Task: estimate the DFT-r2SCAN result for BaSiN2 (Cmce).
Answer: volume 15 Å³/atom
When it is measured, the volume is 15.09 Å³/atom (150 K, diffraction).

Task: estimate the optPBE-vdW result for Re3S5Se (P3m1).
Answer: volume 19 Å³/atom

Task: estimate the DFT-r2SCAN result for VFe6Ge (P4/mmm).
Answer: volume 12 Å³/atom

Task: estimate the r2SCAN+rVV10 result for SrSe3 (Pc).
Answer: volume 28 Å³/atom

Task: estimate the r2SCAN+rVV10 result for GdOBr (P4/nmm).
Answer: volume 20 Å³/atom

Task: estimate the DFT-r2SCAN result for Cr2RhPt (I-4m2).
Answer: volume 14 Å³/atom

Task: estimate the PET-OMAD-S (machine-learned potential) result for ScPtP (P-6m2).
Answer: volume 16 Å³/atom

Task: estimate the DFT-r2SCAN result for ordered Ba0.75Ca0.25Zn (P4/mmm).
Answer: volume 31 Å³/atom

Task: estimate the DFT-PBEsol result for L21 MnCo2Si.
Answer: volume 11 Å³/atom
Experiment gives it a volume of 11.09 Å³/atom (diffraction).

Task: estimate the r2SCAN+rVV10 result for C8H12O2 (P2_1).
Answer: volume 8 Å³/atom
Experimentally, it has a volume of 8.87 Å³/atom (298 K, diffraction).

Task: estimate the DFT-r2SCAN result for Rh3PdGe2 (Pmc21).
Answer: volume 14 Å³/atom

Task: estimate the r2SCAN+U result for PbNiCr2O8 (P-3m1).
Answer: volume 14 Å³/atom

Q: What does r2SCAN+rVV10 give for VRh3Bi12 (R-3)?
A: The volume is 29 Å³/atom.

Task: estimate the PET-OMat-S (machine-learned potential) result for hexagonal Ni2In.
Answer: volume 14 Å³/atom
As measured, it has a volume of 13.56 Å³/atom (diffraction).

Task: estimate the r2SCAN+rVV10 result for Be3Zn2Se5 (R3m).
Answer: volume 19 Å³/atom

Q: What does DFT-r2SCAN give for HfAuIn (F-43m) (-1% biaxial strain in the (001) plane)?
A: The volume is 22 Å³/atom.